According to HSE06, Ti2Zn (P-62m, hexagonal) (cell parameters taken from Ti2Al) has an electronic density of states near the Fermi level (within about 0.2 eV) of 0.841 states/eV per atom. At the LDA level, Ti4CoHg (P4/mmm, tetragonal) shows an electronic density of states near the Fermi level (within about 0.2 eV) of 0.801 states/eV per atom and a largest atomic spin magnetic moment of 0.000 μ_B. At the PBEsol level, YPtAu2 (I4/mmm) shows an electronic density of states near the Fermi level (within about 0.2 eV) of 0.356 states/eV per atom, a mean magnitude of the group velocity on the Fermi surface of 6.040 10⁵ m/s, a modulus of rigidity (Hill average) of 36.71 GPa, a Hill-averaged Young's modulus of 101.8 GPa, a C11 of 186.9 GPa and a C12 of 134.1 GPa. At the SG4 level, Sn5GeSi3C (Cm, monoclinic) (1.5 GPa) shows an electronic density of states near the Fermi level (within about 0.2 eV) of 0.068 states/eV per atom. At the PBEsol level, a (10-11) slab of Nb6Cu7 (R-3m, rhombohedral) (4.2 Å thick film) shows an electronic density of states near the Fermi level (within about 0.2 eV) of 0.798 states/eV per atom. At the HSE06 level, BaAu2GaGe (I-4m2, tetragonal) (under biaxial strain of -0.75% in the (110) plane) shows an electronic density of states near the Fermi level (within about 0.2 eV) of 0.377 states/eV per atom, a strain-induced change in total energy of 0.348 meV/atom and a mean in-plane stress (negative in compression) of -0.401 GPa. At the LDA level, Ni2SnSb (P-6m2, hexagonal) (under biaxial strain of +2.4% in the (0001) plane) shows an electronic density of states near the Fermi level (within about 0.2 eV) of 0.511 states/eV per atom and a mean magnitude of the group velocity on the Fermi surface of 6.490 10⁵ m/s. According to r2SCAN, MgSnTe (F-43m, cubic) (cell parameters taken from MgPtTe) has an electronic density of states near the Fermi level (within about 0.2 eV) of 0.444 states/eV per atom, a mean magnitude of the group velocity on the Fermi surface of 8.366 10⁵ m/s, an isotropically averaged Drude plasma energy of 6.826 eV and a ρ_0λ averaged over transport directions of 10.39 10⁻¹⁶ Ω m². According to r2SCAN+SOC, Ti2V4Pd3 (Fmm2, orthorhombic) (+3% shear, axes [010] and [001]) has an electronic density of states near the Fermi level (within about 0.2 eV) of 1.266 states/eV per atom. According to LAK, ScZrRuFe (F-43m, cubic) (under biaxial strain of -2.25% in the (001) plane) has an electronic density of states near the Fermi level (within about 0.2 eV) of 0.437 states/eV per atom and a mean magnitude of the group velocity on the Fermi surface of 6.166 10⁵ m/s. According to BEEF-vdW, Lu4SnC2As (P-6m2) has an electronic density of states near the Fermi level (within about 0.2 eV) of 0.241 states/eV per atom. At the PBEsol level, LaRh2Cu4 (I4/mmm, tetragonal) shows an electronic density of states near the Fermi level (within about 0.2 eV) of 0.894 states/eV per atom, a modulus of rigidity (Hill average) of 49.89 GPa, a Hill-averaged Young's modulus of 135.0 GPa, a C11 of 202.2 GPa, a C12 of 139.4 GPa and a C13 of 111.9 GPa. According to BLYP, Ba2SnBiO6 (Fm-3m, cubic) has an electronic density of states near the Fermi level (within about 0.2 eV) of 0.114 states/eV per atom. According to AM05, Ru2FeNiAl4 (P4mm, tetragonal) has an electronic density of states near the Fermi level (within about 0.2 eV) of 0.718 states/eV per atom, an electron spin polarization in an energy window around E_F of -29.46 % and a largest atomic spin magnetic moment of 1.016 μ_B. According to PBEsol, Pt2ZnGa2 (P-3m1, trigonal) has an electronic density of states near the Fermi level (within about 0.2 eV) of 0.289 states/eV per atom, a modulus of rigidity (Hill average) of 49.23 GPa, a Hill-averaged Young's modulus of 133.7 GPa, a C11 of 215.2 GPa, a C12 of 117.0 GPa and a C13 of 123.5 GPa. According to LDA, NbMoPd (P4/nmm) (-2% biaxial strain in the (001) plane) has an electronic density of states near the Fermi level (within about 0.2 eV) of 0.668 states/eV per atom. According to PBEsol, Ca2WO4 (I4/mmm, tetragonal) has an electronic density of states near the Fermi level (within about 0.2 eV) of 0.363 states/eV per atom. At the r2SCAN+rVV10 level, Sr2CuAuIn4 (Amm2, orthorhombic) (remark: doubtful) shows an electronic density of states near the Fermi level (within about 0.2 eV) of 0.382 states/eV per atom. At the PBEsol level, CaP2S4 (I4/m, tetragonal) (cell parameters taken from CaB2S4) shows an electronic density of states near the Fermi level (within about 0.2 eV) of 0.375 states/eV per atom. At the BLYP level, the (10-10) surface of PdAuIn2 (P-3m1) (14.5 Å film) shows an electronic density of states near the Fermi level (within about 0.2 eV) of 0.411 states/eV per atom. At the GAM level, a (010) slab of Hf3NbCN2 (Imm2, orthorhombic) (11.3 Å thick film) shows an electronic density of states near the Fermi level (within about 0.2 eV) of 0.485 states/eV per atom. According to M11-L, SbP5 (Cm) has an electronic density of states near the Fermi level (within about 0.2 eV) of 0.029 states/eV per atom. According to MS-B86bl, LaScSe2 (P4/mmm) has an electronic density of states near the Fermi level (within about 0.2 eV) of 0.708 states/eV per atom and a mean magnitude of the group velocity on the Fermi surface of 5.399 10⁵ m/s. At the PBEsol level, Sc4GaSeS2 (P2/m) shows an electronic density of states near the Fermi level (within about 0.2 eV) of 0.425 states/eV per atom, a modulus of rigidity (Hill average) of 52.20 GPa, a Hill-averaged Young's modulus of 131.8 GPa, a ν (Hill average) of 0.262, a speed of sound (longitudinal, polycrystalline) of 6.056 km/s and a transverse wave speed c_T in a polycrystalline solid of 3.437 km/s. At the LDA level, Ti3Ir2ZnGaAl2 (Amm2) shows an electronic density of states near the Fermi level (within about 0.2 eV) of 0.779 states/eV per atom. At the PBEsol level, Ba2ZrTaO6 (P4/mmm) shows an electronic density of states near the Fermi level (within about 0.2 eV) of 0.210 states/eV per atom, a modulus of rigidity (Hill average) of 92.82 GPa, a Hill-averaged Young's modulus of 237.0 GPa, a C11 of 293.4 GPa, a C12 of 145.2 GPa and a C13 of 91.37 GPa. At the PBEsol+SOC level, Fe5Ga (Cmmm) shows an electronic density of states near the Fermi level (within about 0.2 eV) of 0.804 states/eV per atom, a largest atomic spin magnetic moment of 2.424 μ_B and a maximum magnitude of the site-projected orbital moment of 0.066 μ_B. Measurements on MnCoGe (P63/mmc) find an ordered moment of 2.4 μB (hexagonal Ni2In-type, for Mn, NMR). According to HISS, MnCoGe (P63/mmc) has an electronic density of states near the Fermi level (within about 0.2 eV) of 0.214 states/eV per atom, an electron spin polarization in an energy window around E_F of -5.49 % and a largest atomic spin magnetic moment of 3.893 μ_B. According to PBEsol, PtNi2CuRu4 (P4mm, tetragonal) has an electronic density of states near the Fermi level (within about 0.2 eV) of 1.244 states/eV per atom, a modulus of rigidity (Hill average) of 123.2 GPa, a Hill-averaged Young's modulus of 322.4 GPa, a C11 of 427.7 GPa, a C12 of 210.0 GPa and a C13 of 231.5 GPa. According to r2SCAN, CdPtNiPb (F-43m) has an electronic density of states near the Fermi level (within about 0.2 eV) of 0.496 states/eV per atom and a mean magnitude of the group velocity on the Fermi surface of 5.987 10⁵ m/s. According to LDA, Cr4NiGaC2 (P-6m2, hexagonal) ([11-20] axis strained uniaxially by +1.5%) has an electronic density of states near the Fermi level (within about 0.2 eV) of 1.001 states/eV per atom, a strain-induced change in total energy of 2.043 meV/atom and a uniaxial stress (tension positive) of 4.458 GPa. At the PBEsol level, Y3Mg2Al (P4/mmm, tetragonal) shows an electronic density of states near the Fermi level (within about 0.2 eV) of 0.974 states/eV per atom, a modulus of rigidity (Hill average) of 28.52 GPa, a Hill-averaged Young's modulus of 72.04 GPa, a C11 of 68.23 GPa, a C12 of 39.99 GPa and a C13 of 43.66 GPa.